DFT results

ordered In0.75Ga0.25S (P3m1, #156) by rev-vdW-DF2 → theoretical band-gap energy 0.65 eV
AsBa (P-6m2, #187), using the BaSb cell parameters by DFT-HSE06 → theoretical band-gap energy 0.52 eV
BaCaMnSe3 (Cmcm, #63) by r2SCAN+rVV10 → theoretical band-gap energy 1.88 eV
SrTaNO2 (Pmc21), +1% uniaxial strain along [010] by TASK → theoretical band-gap energy 2.09 eV; vs experimental value: unstrained SrTaNO2 (I4/mcm): optical gap 2.1 eV (powder, diffuse reflectance onset)
Hg2Nb2O7 (Fd-3m) by DFT-r2SCAN → theoretical band-gap energy 1.04 eV; vs experimental value: band gap 1.8 eV
Mo3Co2N (P4132) by DFT-r2SCAN → theoretical band-gap energy 0.00 eV
FH7Lu8O8 (R3m, #160), under an applied pressure of 15 GPa by DD-r2SCANH → theoretical band-gap energy 5.17 eV
N (C2/c, #15), under an applied pressure of 6 GPa by r2SCAN+D3(BJ) → theoretical band-gap energy 6.81 eV; vs experimental value: N2 (Pa-3): optical gap 8.5 eV (film, 6 K, VUV absorption)